Computed values

compound & symmetry & system & theory & result & lab value \\
\hline
Al2Mo & P6/mmm & - & MACE-MPA-0 (machine-learned potential) & lowest optical phonon frequency at Γ (imaginary shown as negative) -28.04 cm^-1 & - \\
LiMgH3 & R3c & - & r²SCAN & electronic part of the relative permittivity (εel) 3.61; lowest Γ-point optical vibrational wavenumber 203 cm^-1; highest Γ-point phonon frequency including LO–TO splitting 1430 cm^-1; average frequency of the IR-active modes 607 cm^-1 & - \\
ArBr2CCr2 & P-3m1 & - & r2SCAN+rVV10 & E_form -0.4 eV/atom & - \\
sphalerite SeZn & - & - & HSE03 & computed smallest valence-to-conduction band gap at the same k-point 2.321 eV & band gap = 2.58 eV (298 K, direct) \\
BiCl & C2/m & - & PBE+D3 & effective electron mass mn* in the direction of lowest mass 0.14 m0; effective electron mass mn* in the direction of largest mass 1.81 m0; DOS effective mass of electrons mde 0.27 m0; energy of the next band above the CBM at the same k-point, relative to the CBM 0.09 eV; smallest splitting between the lowest and next conduction bands near the conduction band minimum 0.01 eV; hole effective mass in the lightest direction 0.13 m0 & - \\
(010) GeNi2Si surface & Pmc21 & 11.3 Å slab & PBE & electron work function 4.3 eV & - \\
Ga2Nb & P6/mmm & - & r²SCAN & average volume per atom 16 Å³/atom & - \\
CdO6Sb2 & P-31m & - & a calculation of effective masses (r2SCAN on HSE06's structure, without spin-orbit coupling) & hole effective mass in the lightest direction 2.01 m0; highest hole effective mass in any crystal direction 13.94 m0; energy separation between the highest and second-highest valence bands at the VBM k-point 0.31 eV; smallest splitting between the lowest and next conduction bands near the conduction band minimum 4.17 eV; smallest separation ΔE_min to the next band for near-edge hole states 0.03 eV & - \\
BiCrO3 & R3c & - & r²SCAN & average volume per atom 12 Å³/atom & BiCrO3 (C2/c): volume = 11.77 Å³/atom (50 K, diffraction) \\
Al5La2Sc4 & I4/mmm & - & r²SCAN & average volume per atom 23 Å³/atom & - \\
K2Ni2F9 & P3m1 & - & r2SCAN+U & D_calc 3.32 g/cm3 & - \\
Ba2CoO6W & Fm-3m & - & HSE06 & total magnetic moment per atom 0.0 μB/atom & saturation moment per atom = 0.21 μB (in a saturating field, 1.6 K, pulsed-field magnetization) \\